{"compound": "NpAgK₂Cl₈", "space_group": "P2/m", "method": "r2SCAN+rVV10", "Ag magnetic moment [μ_B]": -0.37, "Np magnetic moment [μ_B]": 2.80}
{"compound": "NaMnP2O7", "space_group": "P21", "method": "r2SCAN+U", "Mn magnetic moment [μ_B]": 3.39}
{"compound": "GaRuFe₂", "space_group": "F4̄3m", "method": "r2SCAN", "Ru magnetic moment [μ_B]": 0.63, "Ga magnetic moment [μ_B]": -0.06}
{"compound": "HfCrN₂", "space_group": "R3̄m", "method": "r2SCAN", "Cr magnetic moment [μ_B]": 2.08, "Hf magnetic moment [μ_B]": -0.12}
{"compound": "RhAc₂LiO₆", "space_group": "C2/m", "method": "r2SCAN", "Rh magnetic moment [μ_B]": 0.90}
{"compound": "La2ZnFeO6", "space_group": "R-3", "method": "r2SCAN+U", "Zn magnetic moment [μ_B]": -0.05, "Fe magnetic moment [μ_B]": 3.60}
{"compound": "PaP₂O₇", "space_group": "P2₁2₁2₁", "method": "r2SCAN", "Pa magnetic moment [μ_B]": 0.81}
{"compound": "SnPuRbBr₆", "space_group": "P1", "method": "r2SCAN+rVV10", "Pu magnetic moment [μ_B]": 4.79}
{"compound": "Cr₁₂Ga₂Mn₃Se₂₄", "space_group": "I4̄m2", "method": "r2SCAN", "Ga magnetic moment [μ_B]": 0.03}
{"compound": "Ni4Pt5", "space_group": "I4/mmm", "method": "r2SCAN", "Ni magnetic moment [μ_B]": 1.02}
{"compound": "Mg₂Y₃", "space_group": "R3̄c", "method": "r2SCAN", "Y magnetic moment [μ_B]": 0.15}
{"compound": "NpCuLiO₄", "space_group": "Imma", "method": "r2SCAN+U", "Cu magnetic moment [μ_B]": -0.07, "Np magnetic moment [μ_B]": 0.95}
{"compound": "Co₃Nb₂Ge", "space_group": "P6₃/mmc", "method": "r2SCAN", "Nb magnetic moment [μ_B]": 0.39, "Co magnetic moment [μ_B]": 1.88, "Ge magnetic moment [μ_B]": -0.04}
{"compound": "Mn₃CrTa₄", "space_group": "P4/mmm", "method": "r2SCAN", "Cr magnetic moment [μ_B]": 1.00}
{"compound": "K2NpCl6", "space_group": "C2/m", "method": "r2SCAN+rVV10", "Np magnetic moment [μ_B]": 2.85}
{"compound": "La10Ga3Te3", "space_group": "P-62m", "method": "r2SCAN", "Ga magnetic moment [μ_B]": -0.05}
{"compound": "Pd₉NiFe₂", "space_group": "P4/mmm", "method": "r2SCAN", "Fe magnetic moment [μ_B]": 3.54, "Ni magnetic moment [μ_B]": 1.13}
{"compound": "MnTcCeSi₂", "space_group": "I4̄m2", "method": "r2SCAN", "Ce magnetic moment [μ_B]": 0.53, "Tc magnetic moment [μ_B]": 0.08, "Mn magnetic moment [μ_B]": 3.11, "Si magnetic moment [μ_B]": -0.07}
{"compound": "MoCrO₄", "space_group": "C2/c", "method": "r2SCAN+U", "Cr magnetic moment [μ_B]": 3.02, "Mo magnetic moment [μ_B]": 0.12}
{"compound": "Cu₃Fe", "space_group": "P6̄m2", "method": "r2SCAN", "Fe magnetic moment [μ_B]": 2.92}
{"compound": "AlMn₃V₂", "space_group": "P4/mmm", "method": "r2SCAN", "V magnetic moment [μ_B]": -2.04, "Al magnetic moment [μ_B]": -0.13}
{"compound": "SnCeNa₂Cl₈", "space_group": "P2/m", "method": "r2SCAN+rVV10", "Ce magnetic moment [μ_B]": 0.80, "Sn magnetic moment [μ_B]": 0.17}
{"compound": "VCu₂Fr₂Te₄", "space_group": "C222", "method": "r2SCAN+rVV10", "V magnetic moment [μ_B]": 1.44, "Te magnetic moment [μ_B]": -0.06}
{"compound": "AlTaCo₂", "space_group": "P4/mmm", "method": "r2SCAN", "Co magnetic moment [μ_B]": 1.20, "Al magnetic moment [μ_B]": -0.03, "experiment": "AlTaCo2 (Fm-3m): ordered moment 0.75 μB (for Co)"}
{"compound": "ScLaAs", "space_group": "P4/nmm", "method": "r2SCAN+rVV10", "La magnetic moment [μ_B]": 0.23, "Sc magnetic moment [μ_B]": 0.22}